Computed values

DFT-HSE06 run on Cs2CO3 (P63/mmc) finished: calculated least direct gap = 4.89 eV, calculated band gap with spin-orbit coupling = 4.89 eV
DFT-r2SCAN run on Be3Ge3O12SZn4 (P-43n) finished: calculated least direct gap = 3.92 eV
r2SCAN+rVV10 run on C6H8O3 (P21/c) finished: calculated least direct gap = 3.95 eV
DFT-HSE06 run on Ba6FS15Ti5 (C2221) finished: calculated least direct gap = 1.08 eV
DFT-HSE06 run on Al2CaGeO6 (P-1) finished: calculated least direct gap = 5.93 eV, calculated band gap with spin-orbit coupling = 5.70 eV
mTASK run on rhombohedral B4C, r2SCAN-optimized structure finished: calculated least direct gap = 2.30 eV; vs experimental value: band gap 2.09 eV (boron carbide, exact stoichiometry not stated; later revised value)
DFT-HSE06 run on Cu2SSe3SiZn (Cm) finished: calculated least direct gap = 1.78 eV, calculated band gap with spin-orbit coupling = 1.76 eV
DFT-HSE06 run on Cs2O2 (Immm) finished: calculated least direct gap = 3.28 eV, calculated band gap with spin-orbit coupling = 3.22 eV
DFT-r2SCAN run on K3YIr2O9 (P63/mmc) finished: calculated least direct gap = 0.81 eV, calculated band gap with spin-orbit coupling = 0.56 eV
DFT-HSE06 run on ordered In0.75Al0.25P (P-43m) finished: calculated least direct gap = 2.02 eV, calculated band gap with spin-orbit coupling = 1.99 eV, density = 4.24 g/cm³, energy above competing phases = 11 meV/atom; vs experimental value: In0.75Al0.25P (alloy, P63mc): band gap 2.05 eV (nanostructure, 300 K, cathodoluminescence)
DFT-HSE06 run on ClHOSr (P63mc) finished: calculated least direct gap = 6.59 eV
DFT-HSE06 run on Na3Ni2O6Ru (C2/m) finished: calculated least direct gap = 2.14 eV
r2SCANh run on Bi2W2O9 (Pbcn) finished: calculated least direct gap = 3.63 eV, calculated band gap with spin-orbit coupling = 3.48 eV, density = 8.79 g/cm³, energy above competing phases = -4 meV/atom; vs experimental value: Bi2W2O9 (aurivillius-like): band gap 3.0 eV
DFT-r2SCAN run on Be2O4Si (R-3) finished: calculated least direct gap = 6.73 eV; vs experimental value: band gap 8.5 eV (single crystal, 300 K, estimate from VUV reflection and luminescence excitation spectra)
r2SCAN+rVV10 run on C3FeO3Se (P-1) finished: calculated least direct gap = 2.41 eV
HSEsol run on chalcopyrite MgSb2Si finished: calculated least direct gap = 1.36 eV, calculated band gap with spin-orbit coupling = 1.21 eV, density = 4.18 g/cm³, energy above competing phases = 102 meV/atom
HSE06+D3 run on BrInS (R3m) finished: calculated least direct gap = 2.29 eV, calculated band gap with spin-orbit coupling = 2.11 eV, density = 4.43 g/cm³, energy above competing phases = 62 meV/atom
DFT-HSE06 run on C12H28O4P2PtS4 (P-1) finished: calculated least direct gap = 3.85 eV, calculated band gap with spin-orbit coupling = 3.68 eV, calculated least direct gap with spin-orbit coupling = 3.78 eV
GW (G0W0 from r2SCAN) run on HgP2 (Pna21) finished: calculated least direct gap = 1.95 eV, quasiparticle weight at valence top = 0.77, quasiparticle weight at conduction bottom = 0.78, calculated band gap with spin-orbit coupling = 1.83 eV, calculated least direct gap with spin-orbit coupling = 1.96 eV
DFT-HSE06 run on AsAuS (Pca21) finished: calculated least direct gap = 1.24 eV
DFT-HSE06 run on CaSe4Y2 (Pnma) finished: calculated least direct gap = 1.94 eV, calculated band gap with spin-orbit coupling = 1.87 eV
DFT-r2SCAN run on CO5Y2 (C2/c) finished: calculated least direct gap = 5.03 eV
DFT-HSE06 run on In2SiTe4 (I-4) finished: calculated least direct gap = 1.26 eV
r2SCAN+rVV10 run on HPaTe2 (R3m) finished: calculated least direct gap = 1.29 eV, calculated band gap with spin-orbit coupling = 0.82 eV